With r²SCAN0, we obtain for lithium metagermanate (Cmc2$_1$, orthorhombic) a calculated least direct gap of 7.07 eV, a density of 3.59 g/cm³ and an energy above competing phases of 8 meV/atom. Measurements on it find an optical gap of 6.0 eV and a density of 3.5 g/cm³ (single crystal, 293 K, ultrasonic velocity). Calculations on ScAlCO (P6$_3$mc, hexagonal) with DFT-HSE06 yield a calculated least direct gap of 3.46 eV. With DFT-HSE06, we obtain for Hg$_2$UO$_4$ (R$\bar{3}$m, rhombohedral) a calculated least direct gap of 2.99 eV. Calculations on Cs$_2$AuP (Cmcm, orthorhombic) with DFT-HSE06 yield a calculated least direct gap of 1.37 eV. With DFT-HSE06, we obtain for K$_2$NaCu$_3$P$_2$ (R$\bar{3}$m, rhombohedral) a calculated least direct gap of 1.77 eV. Calculations on Rb$_2$Zn$_2$W$_3$O$_{12}$ (R3, rhombohedral) with DFT-HSE06 yield a calculated least direct gap of 5.76 eV. With r²SCAN+D4, we obtain for TaIO$_2$F$_4$ (C2, monoclinic) a calculated least direct gap of 2.68 eV. Calculations on BaLuCuS$_3$ (Cmcm, orthorhombic) with DFT-HSE06 yield a calculated least direct gap of 2.32 eV. Calculations on RbTlTeBr6 (F-43m) with DFT-HSE06 yield a calculated least direct gap of 2.70 eV. With r²SCAN+rVV10, we obtain for Mg$_3$MnO$_4$ (Pmmn, orthorhombic) a calculated least direct gap of 1.43 eV. With DFT-HSE06, we obtain for orthorhombic dicalcium silicide a calculated least direct gap of 0.73 eV, a density of 2.16 g/cm³ and an energy above competing phases of -37 meV/atom. As measured, Ca2Si (Pnma) has a band gap of 0.9 eV (298 K, from conductivity slope or optical absorption edge, not stated which) and a density of 2.12 g/cm³ (X-ray). Calculations on indium(III) sulfide (I4$_1$md, tetragonal) with DFT-HSE06 yield a calculated least direct gap of 2.88 eV, a density of 3.47 g/cm³ and an energy above competing phases of 30 meV/atom. Experimentally, In2S3 (β, I41/amd) has a density of 4.63 g/cm³ (300 K). Experimentally, In2S3 (β, tetragonal, spinel type, I41/amd) has a smallest direct gap of 2.03 eV. Calculations on sodium thioarsenate (Cmc2$_1$, orthorhombic) with DFT-r2SCAN yield a calculated least direct gap of 1.95 eV. With DFT-HSE06, we obtain for Ba$_2$AlSbO$_6$ (Fm$\bar{3}$m, cubic) a calculated least direct gap of 3.27 eV. With DFT-HSE06, we obtain for RbAuS (Pmma, orthorhombic) a calculated least direct gap of 2.26 eV. With DFT-HSE06, we obtain for KNO3 (R3m) a calculated least direct gap of 5.12 eV. Calculations on lanthanum rhodate (Pnma, orthorhombic) with DFT-HSE06 yield a calculated least direct gap of 2.16 eV. Experimentally, LaRhO3 (Pnma) has a band gap of 1.6 eV. With DFT-HSE06, we obtain for CsK2BN2 (I4/mmm) a calculated least direct gap of 3.04 eV. With DFT-HSE06, we obtain for Rb$_4$CaSb$_2$ (R$\bar{3}$m, rhombohedral) a calculated least direct gap of 0.67 eV. Calculations on AgCdScI$_6$ (P312, trigonal) with DFT-HSE06 yield a calculated least direct gap of 2.59 eV. Calculations on Mn$_2$Fe$_6$O$_{11}$ (C2/m, monoclinic) with r²SCAN+rVV10 yield a calculated least direct gap of 0.45 eV. Calculations on scandium oxybromide (Pmmn, orthorhombic) with DFT-HSE06 yield a calculated least direct gap of 4.86 eV. With DFT-HSE06, we obtain for Li$_3$(CN$_2$)(OCN) (P3m1, trigonal) a calculated least direct gap of 4.20 eV, a density of 1.63 g/cm³ and an energy above competing phases of 116 meV/atom. With DFT-HSE06, we obtain for RbBiF4 (I41/amd) a calculated least direct gap of 6.17 eV. With DFT-HSE06, we obtain for Cu$_5$ScSe$_4$ (I$\bar{4}$, tetragonal) a calculated least direct gap of 1.90 eV. With HSE06+D3, we obtain for CuSe2Br (P21/c) a calculated least direct gap of 2.00 eV, a density of 5.37 g/cm³ and an energy above competing phases of -5 meV/atom. Calculations on CsMgCuC4 (I-4m2) with DFT-HSE06 yield a calculated least direct gap of 3.68 eV. Calculations on ferric iodide (R$\bar{3}$, rhombohedral) with r²SCAN+rVV10 yield a calculated least direct gap of 0.68 eV. Calculations on Rb$_4$CdO$_3$ (C2/m, monoclinic) with DFT-r2SCAN yield a calculated least direct gap of 1.54 eV. With DFT-HSE06, we obtain for Zn2SnGeN4 (I-42m) a calculated least direct gap of 1.76 eV. With DFT-HSE06, we obtain for Na2Br3Cl (R-3m) a calculated least direct gap of 2.77 eV. With DFT-HSE06, we obtain for KAs (P2$_1$2$_1$2$_1$, orthorhombic) a calculated least direct gap of 1.33 eV.